DFT results

compound & symmetry & case & theory & remark & result & measured \\
\hline
skutterudite As$_3$Co & - & - & DFT (LDA) & - & incompressibility 138 GPa & bulk modulus 101 GPa (skutterudite) \\
Y2Sc2ZrP3 & P21/m & - & r2SCAN+rVV10 & - & ρ$_{calc}$ 4.49 g cm⁻³; decomposition energy (negative if stable) 171 meV atom⁻¹; cohesive energy E$_c$ 5.45 eV per atom; total DOS at the Fermi energy 0.58 per eV per atom & - \\
TiNbP & Pnma & - & DFT (r2SCAN) & - & 3d-projected electron count per Ti site in the occupied bands 3.1; occupied Ti 3d band center relative to the Fermi level -2.02 eV; 4d-projected electron count per Nb site in the occupied bands 4.4; occupied Nb 4d band center relative to the Fermi level -2.65 eV; 3p-projected electron count per P site in the occupied bands 3.7; occupied P 3p band center relative to the Fermi level -4.82 eV & - \\
AuSnAs & P3m1 & - & DFT (LDA) & - & formation energy from the elements -0.08 eV per atom & - \\
orthorhombic TmNiSi$_2$ (thulium nickel silicide) & Cmcm & (131) surface, Ni termination above Si & DFT (r2SCAN) & - & isotropic surface stress f (tensile positive) 1.3 N/m & - \\
C20H32Ag2N6O6P2 & P-1 & - & r2SCAN+rVV10 & - & elastic tensor component C$_{44}$ 8.8 GPa; elastic tensor component C$_{55}$ 6.7 GPa; elastic tensor component C$_{66}$ 8.6 GPa; elastic tensor component C$_{14}$ 2.3 GPa; elastic tensor component C$_{15}$ -3.9 GPa; elastic tensor component C$_{16}$ -0.7 GPa & - \\
orthorhombic Mn$_2$ScO$_4$ (manganese scandium oxide) & Imma & - & hybrid DFT (HSE06) & - & calculated minimum direct band gap 2.36 eV & - \\
PuIr4B4 & P42/n & - & DFT (r2SCAN) & - & average Bader charge of Pu 1.62 e; average Bader charge of Ir -0.57 e; average Bader charge of B 0.17 e & - \\
trigonal LaO$_8$P$_2$Y & P$\bar{3}$m1 & - & DFT (r2SCAN) & - & G 41.8 GPa; Young's modulus (Y) 111 GPa; negative ratio of transverse to axial strain 0.33; ρ$_{calc}$ 4.03 g cm⁻³; bulk modulus 110 GPa; universal elastic anisotropy (A$_U$) 2.8 & - \\
orthorhombic Sc$_3$Te (scandium telluride) & Cmcm & - & DFT (r2SCAN) & - & G 40.5 GPa; Young's modulus (Y) 102 GPa; negative ratio of transverse to axial strain 0.26; ρ$_{calc}$ 4.59 g cm⁻³; bulk modulus 69.4 GPa; universal elastic anisotropy (A$_U$) 0.31 & - \\
trigonal HfAl$_4$C$_4$ (hafnium aluminum carbide) & P$\bar{3}$m1 & - & DFT (r2SCAN) & - & formation energy from the elements -0.41 eV per atom & - \\
orthorhombic Al$_2$O$_{10}$Rb$_2$Si$_3$ & Fdd2 & - & DFT (r2SCAN) & - & specific heat at constant volume at 298 K 0.594 J/g·K & - \\
monoclinic Ni-Cu-Ag compound NiCuAg$_3$ & Cm & at 8 GPa & DFT-PBEsol & - & min. optical phonon freq. at Γ (imag. as negative) 120.8 cm-1 & - \\
trigonal NiCoPuO$_6$ (nickel cobalt plutonium oxide) & P$\bar{3}$1c & - & r2SCAN+U & - & V$_{zz}$(Ni) -0.195 ×10²¹ V/m²; asymmetry parameter of the electric field gradient at Ni 0.00; size of the Ni NMR quadrupolar coupling C$_Q$ 0.765 MHz; highest Ni NQR frequency 0.382 MHz; V$_{zz}$(Co) -2.84 ×10²¹ V/m²; asymmetry parameter of the electric field gradient at Co 0.00 & - \\
monoclinic C$_{12}$H$_{10}$Br$_2$FeN$_2$O$_6$ & P2$_1$/c & - & r2SCAN+rVV10 & - & energy above the ground-state hull 238 meV atom⁻¹; cohesive energy E$_c$ 4.99 eV per atom; ρ$_{calc}$ 2.35 g cm⁻³ & - \\
orthorhombic HfAuSi (hafnium gold silicide) & Pnma & - & DFT (r2SCAN) & - & imaginary dielectric function ε$_2$ (interband only) at 3 eV 16; imaginary dielectric function ε$_2$ (interband only) at 5 eV 12 & - \\
R$\bar{3}$m KErS$_2$(10$\bar{1}$1) deposited on Fd$\bar{3}$m Si(100) & - & - & r2SCAN+rVV10 with HSE06 band edges & 4f levels left out & VBO (KErS$_2$ − Si) -1.84 eV; CBO (KErS$_2$ − Si) 0.243 eV & - \\
triclinic Ag$_2$BaGeS$_3$Se & P1 & - & r2SCAN and r2SCAN+rVV10 & - & ε(0) 11.6 & - \\
FeB-type BHf & Pnma & - & DFT (r2SCAN) & - & incompressibility 204 GPa & - \\
rhombohedral O$_{24}$P$_6$SrTi$_4$ & R$\bar{3}$ & - & HSE06 with spin–orbit coupling & - & effective mass of holes m$_h$ along the highest-mass direction 17 mₑ; hole density-of-states effective mass 20 mₑ; valence band effective density of states N$_v$ at 300 K 2.3e+21 per cm³ & - \\
AgSc(SO4)2 & C2/m & - & DFT (r2SCAN) & - & specific heat at constant volume at 298 K 0.574 J/g·K & - \\
monoclinic Pd-Pt-Zn compound Pd$_4$Pt$_3$Zn$_2$ & C2/m & - & DFT (r2SCAN) & - & unscreened plasma energy of the conduction electrons 4.35 eV; smallest principal value of unscreened ħω_p 3.04 eV; quasi-static Q$_{LSPR}$ (−ε$_1$/ε$_2$) at 633 nm 0.65; solar absorptance α$_s$ (opaque) 29 %; T$_{vis}$ of a 10 nm film 21 %; spectral width of the hyperbolic regime 0.00 eV & - \\
amorphous lanthanum aluminum zirconium oxide (La$_{0.53}$Al$_{0.41}$Zr$_{0.06}$O$_{1.53}$) & - & - & r2SCAN+rVV10 & a learned potential made the glass & ⟨Z*⟩ of Al 2.68 e; ⟨Z*⟩ of La 4.04 e; ⟨Z*⟩ of O -2.29 e; ⟨Z*⟩ of Zr 4.71 e & - \\
monoclinic HfO$_2$ & - & $\mathrm{Si_{Hf}}$–$\mathrm{In_{Hf}}$ & hybrid DFT (HSE06) & some electrons of In_Hf–Si_Hf(-3) may be the host's own; some electrons of Si_Hf(-2) may be the host's own & association energy for Fermi energy at the conduction band edge (isolated defects minus complex) -0.15 eV & - \\
orthorhombic Sr$_2$PdO$_3$ (strontium palladium oxide) & Immm & - & hybrid DFT (HSE06) & - & valence-band N$_v$*K* at the HSE06 level 6.7; minimum effective mass of holes over all directions at the HSE06 level 0.60 mₑ; HSE06 minimum direct VB1–VB2 splitting near the VBM 0.13 eV; assured hole Fermi surface complexity factor (HSE06) 4.7; assured valence-band density of states effective mass at the HSE06 level 4.92 mₑ & - \\
rhombohedral Ca$_3$Lu$_4$O$_9$ (calcium lutetium oxide) & R3 & - & SevenNet-l3i5 (machine-learned potential) & - & single-crystal elastic constant C44 34.79 GPa; Poisson's ratio (Voigt–Reuss–Hill average) 0.314 & - \\
monoclinic Ni-Bi compound NiBi$_2$ & C2/m & +2.4% uniaxial strain along [001], other dimensions held & DFT-PBEsol & - & D(E) averaged from about 0.2 eV below to about 0.2 eV above E$_F$ 0.468 states/eV per atom; total energy per atom referenced to zero strain 3.716 meV atom⁻¹; applied uniaxial stress (σ > 0 for tension) 2.054 GPa & - \\
ZnTiMo(PO4)3 & R3c & - & hybrid DFT (HSE06) & - & calculated bandgap energy 1.51 eV & - \\
Ruddlesden-Popper Ba$_3$S$_7$Zr$_2$ & P4$_2$/mnm & - & PBE+D3 & - & volume per atom 26.2 Å3/atom & volume 26.32 Å³/atom (153 K, diffraction) \\
BaSr3Ga2 & Pmc21 & - & DFT (r2SCAN) & - & 5p-projected electron count per Ba site in the occupied bands 6.0; occupied Ba 5p band center relative to the Fermi level -14.17 eV; 4s-projected electron count per Ga site in the occupied bands 1.7; occupied Ga 4s band center relative to the Fermi level -5.49 eV; 4p-projected electron count per Ga site in the occupied bands 3.3; occupied Ga 4p band center relative to the Fermi level -0.81 eV & - \\
GaTe & C2/m & - & r2SCAN+rVV10 shifted to the HSE06 gap & - & index of refraction at 589 nm for light polarized 46° from the c-axis 3.17; refractive index n$_b$ at 589 nm 3.34; refractive index at 589 nm for light polarized at 21° to a 3.40 & - \\
Na2CrBr4 & C2/m & - & r2SCAN+U+rVV10 shifted to the HSE06 gap & - & threshold energy for direct absorption of 1 per micrometer 3.18 eV; calculated absorption edge offset above E$_g$ 0.08 eV; threshold energy for direct absorption of 10 per micrometer 5.17 eV; coefficient of direct absorption for 589 nm light 0.00 per μm; limiting efficiency of a 0.5-micrometre-thick solar cell based on the direct absorption spectrum 1.6 % & - \\